Within r2SCAN+U, MnB2O4 (I-42d) is found to have a D_calc of 4.08 g cm⁻³. monoclinic VLiO₂ (C2/m) was studied in DFT (PBEsol), where its frontier d-band width W equals 2.23 eV, its maximum hopping amplitude t_max of the frontier d bands equals 0.352 eV and its variation in orbital energy among the frontier d orbitals equals 0.13 eV. Within r2SCAN meta-GGA, monoclinic VMg₂N₃ (Cc) is found to have a D_calc of 3.45 g cm⁻³, an energy above the convex hull of competing phases of 6 meV/atom and an energy of cohesion of 4.90 eV atom⁻¹. Within band alignment (HSE06, as a correction to r2SCAN), fergusonite TaLuO₄(010) surface (C2/c) (against: SiC) is found to have a HSE06 electron injection barrier from cubic SiC of 1.30 eV, an Ev(cubic SiC) − Ev at the HSE06 level of 2.22 eV and a HSE06 barrier height min(Φe, Φh) from SiC (cubic) of 1.30 eV. Within DFT-LDA, β-Sn (at 3 GPa) is found to have a lowest ω_opt(Γ) (< 0 if imaginary) of 47.80 cm^-1. Within MACE-MPA-0 (machine-learned potential), tetragonal NiCo₂Ir (P4/mmm) (at 12 GPa) is found to have a lowest ω_opt(Γ) (< 0 if imaginary) of 122.9 cm^-1. tetragonal Cu₂Co (I4/mmm) was studied in r2SCAN meta-GGA, where its net spin moment equals 0.6 μB per atom. hexagonal NiZr₆Sb₂ (P6̄2m) was studied in r2SCAN meta-GGA, where its ΔEf equals -0.7 eV atom⁻¹. monoclinic VOF₃(101̄) surface (Cc) was studied in r2SCAN+rVV10 (remark: may be polar), where its surface energy σ equals 0.3 J/m². Within r2SCAN+rVV10, trigonal BiMg₂CsH₂ (P3̄m1) is found to have a D_calc of 3.96 g cm⁻³, an energy above the convex hull of competing phases of 119 meV/atom and an energy of cohesion of 2.28 eV atom⁻¹. Within DFT (PBE), tetragonal Fe₄YB₄ (P4₂/n) is found to have a cell volume per atom of 10 A^3/atom. SmSI-type HfNCl was studied in r2SCAN meta-GGA, where its electron band mass equals 0.88 m_e. hexagonal close-packed Y was studied in DFT (PBEsol), where its elastic tensor component C13 equals 23.67 GPa, its elastic tensor component C33 equals 85.04 GPa, its elastic tensor component C44 equals 26.92 GPa, its Poisson's ratio νH in the Hill approximation equals 0.236, its polycrystalline P-wave velocity equals 4.076 km/s and its aggregate shear-wave velocity VS equals 2.394 km/s. In the lab, it shows a C13 of 21 GPa (hcp, single crystal, 300 K), a C33 of 76.9 GPa (hexagonal, single crystal, 298 K, adiabatic), a C44 of 24 GPa, a Poisson's ratio of 0.243 (298 K), a longitudinal speed of sound of 4.38 km/s and a transverse speed of sound of 2420 m/s (α). Within r2SCAN+U+rVV10, trigonal MoVNaCl₆ (P312) is found to have a net spin moment of 0.0 μB per atom. Within r2SCAN+rVV10, rhombohedral MgPbO₃ (R3̄) is found to have a cell volume per atom of 12 A^3/atom. Within DFT (PBE), tetragonal Ga₂SiSe (I4̄2d) is found to have a D_calc of 4.26 g cm⁻³, an energy above the convex hull of competing phases of 46 meV/atom and an energy of cohesion of 3.36 eV atom⁻¹. Within r2SCAN+rVV10, cubic YK₃Cl₆ (Fm3̄m) is found to have a D_calc of 2.09 g cm⁻³, an energy above the convex hull of competing phases of 113 meV/atom and an energy of cohesion of 3.90 eV atom⁻¹. Within DFT (PBEsol), Li2MnS2 (I212121) is found to have a computed smallest direct band-gap energy Eg,dir of 1.89 eV. Rb3Ta3O6(BO3)2 (P-62m) was studied in r2SCAN, for one domain at 0 K, where its absolute value of the piezoelectric charge constant d33 along the c axis equals 0.0 pC/N. Within r2SCAN+rVV10, monoclinic Rb₂Te₅ (C2/m) is found to have a static dielectric constant of 20. Within DFT (PBEsol), layered CoLiO₂ (R3̄m) (at 5 GPa) is found to have a cell volume per atom of 8 A^3/atom. In the lab, CoLiO2 (R-3m) at ambient pressure shows a volume of 8.04 Å³/atom (298 K, diffraction). Within vdW-DF-C09, rhombohedral BiLiSe₂ (R3̄m) is found to have a hole conductivity effective mass (directional harmonic mean) of 0.454 m_e. NaTiO(BO3) (Pnma) was studied in r2SCAN, of the electrons alone, at long wavelengths, where its index of refraction (n) equals 1.958 and its Δn equals 0.445. rhombohedral BiLiTe₂ (R3̄m) was studied in evGW0 from r2SCAN, where its minimum vertical QP gap in eigenvalue-only self-consistent GW with fixed W (evGW0) equals 1.66 eV.